## cubic PbMgLi2 in Fm-3m
r2SCAN results
cell volume per atom: 19.2 Å³/atom
experiment: volume 19.49 Å³/atom (diffraction)

## RbCl in Pm-3m
PBE+D3(BJ) results
cell volume per atom: 30.4 Å³/atom
experiment: RbCl (Fm-3m): volume 35.60 Å³/atom (diffraction)

## cubic Ga3MgLiAs4 in P-43m
HSE06+D3 results
cell volume per atom: 21.0 Å³/atom

## orthorhombic calcium dichloride in Pnnm
PET-OMAD-S (machine-learned potential) results
cell volume per atom: 27.7 Å³/atom
experiment: volume 28.09 Å³/atom (diffraction)

## monoclinic SbOCl (antimony chloride oxide) in C2/m
r2SCAN+D4 results
cell volume per atom: 21.9 Å³/atom
experiment: SbOCl (P21/c): volume 22.66 Å³/atom (diffraction)

## LiCuH2 in R-3m
r2SCAN results
cell volume per atom: 7.4 Å³/atom

## NbGa3 in I4/mmm, +0.75% biaxial strain in the (001) plane
PBE results
cell volume per atom: 16.4 Å³/atom
experiment: unstrained NbGa3 (I4/mmm): volume 15.65 Å³/atom (293 K, diffraction)

## SbSeI in C2/m
r2SCAN+D4 results
cell volume per atom: 32.8 Å³/atom
experiment: SbSeI (Pnma): volume 31.15 Å³/atom (diffraction)